DFT results

When a 2D form of 3R-NbSe₂ (space group R3m) (N = 2 layers) is calculated with PBE+D3(BJ), the cleavage energy is 0.6 J/m².
We ran GGA-PBE on K₃Ag₃As₂ (space group R3̄m) and found that its density is 4.27 g/cm³, its energy above competing phases is -52 meV/atom and its cohesive energy is 2.39 eV/atom.
When Rb3ScF6 (space group P21/c) is calculated with r²SCAN, the centre of the filled Rb p states is -6.81 eV and the height of the F p band's lower edge above the Rb p band's upper edge is 4.98 eV.
We ran GGA-PBE on WC-type MoC (pressure: 10 GPa) and found that its lowest optical phonon at the zone centre (negative if imaginary) is 556.7 cm⁻¹.
When IrB (space group P63/mmc) is calculated with r²SCAN, the volume is 10 Å³ per atom.
We ran the Bethe-Salpeter equation (on r2SCAN's bands) on KPO3 (space group P21/c) (gap: G0W0) and found that its height of the first bright exciton above the lowest singlet is 70 meV and its separation of the lowest singlet from the first that isn't dark is 70 meV.
When AlAg (space group P4/mmm) is calculated with PET-OMAD-S (machine-learned potential), the transverse speed of sound in a polycrystal is 1.609 km/s and the elastic Debye temperature is 215.1 K.
When LiHS(102) (space group P4/nmm) is calculated with r2SCAN+rVV10, the surface energy is 0.2 J/m².
We ran r2SCAN with independent particles and r2SCAN's gap, where absorption reaches 1 per μm on K2PtCl6-type K₂SiH₆ (remark: by direct transitions alone, 1.40 eV above the indirect gap) and found that its photon energy at which absorption reaches 1 per μm is 3.93 eV.
When Tc (space group Fm3̄m) is calculated with LDA, the volume is 14 Å³ per atom. In the lab, Tc (P63/mmc) shows a volume of 14.30 Å³/atom (diffraction).
When TlAg₃Se₂ (space group P3̄m1) is calculated with GGA-PBE, the net magnetic moment is 0.0 μB per atom.
When Ca₃Hg₂I₆ (space group R3̄m) is calculated with r²SCAN, the electrons' least distance to the next band, among the states near their edge is 0.13 eV, the holes' least distance to the next band, among the states near their edge is 1.36 eV and the mean hole mass within the layers in r2SCAN is 5.39 mₑ.
When alpha-Li₂O(111) (13.4 Å thick film) is calculated with r²SCAN, the theoretical band gap is 3.4 eV. Measurements on bulk Li2O (Fm-3m) find a band gap of 8.0 eV.
When NbHSe₂ (space group P6₃/mmc) is calculated with optB86b-vdW, the formation energy is -0.8 eV per atom.
When B2 RhAl (space group Pm-3m) is calculated with WC, the volume is 13 Å³ per atom.
We ran Boltzmann equation in PET-MAD (on a structure that the potential relaxed and DFT didn't) on BaBe₂N₂ (space group I4/mcm) (temperature: 300) and found that its mean lattice thermal conductivity at 300 K by the Boltzmann equation in a learned potential is 13.00 W/(m K), its lattice thermal conductivity in its best direction at 300 K by the Boltzmann equation in a learned potential is 16.60 W/(m K), its lattice thermal conductivity in its worst direction at 300 K by the Boltzmann equation in a learned potential is 5.60 W/(m K), its ratio of the best direction's lattice thermal conductivity to the worst's at 300 K by the Boltzmann equation in a learned potential is 2.95, its mean lattice thermal conductivity with one isotope of each element at 300 K by the Boltzmann equation in a learned potential is 13.00 W/(m K) and its mean width of the phonons, as a share of their frequency, at 300 K by the Boltzmann equation in a learned potential is 1.7 %.
When GaBAs₂ (space group P4̄m2) is calculated with GGA-PBEsol (remark: doubtful: the cell and its end members may not have kept one structure), the energy of mixing from GaAs and BAs in the F-43m structure is 190.8 meV/atom.
We ran GGA-PBE on SmOCl (space group P4/nmm) and found that its density is 6.13 g/cm³ and its energy above competing phases is -130 meV/atom.
When ReAl₂ (space group P6₃/mmc) is calculated with GGA-PBEsol, the lowest optical phonon at the zone centre (negative if imaginary) is 102.8 cm⁻¹.
We ran r2SCAN on BP, doped with 10^18.5 cm⁻³ Be, grown at 1100 °C with anion share 1 and found that its log10 of the holes per cm³ is 18.27, its log10 of the compensating charge per cm³ is 14.18 and its supersaturation is 0.0939 eV.
We ran PBEsol on the defect complex in AlN created by introducing 1 B, 1 Sc and 1 H and removing 2 Al (charge state −1, configuration 49008d) and found that its energy from the start is -1.75 eV.
We ran r2SCAN+rVV10 on RbInCrSe3 (space group C2/m) and found that its density is 4.20 g/cm³, its energy above competing phases is 78 meV/atom and its cohesive energy is 3.47 eV/atom.
When La₂CBr₂ (space group R3̄m) is calculated with rev-vdW-DF2, the density is 5.34 g/cm³.
We ran r2SCAN+rVV10 on Li₅Yb₂Bi₂As (space group I4mm) and found that its bulk modulus is 39 GPa.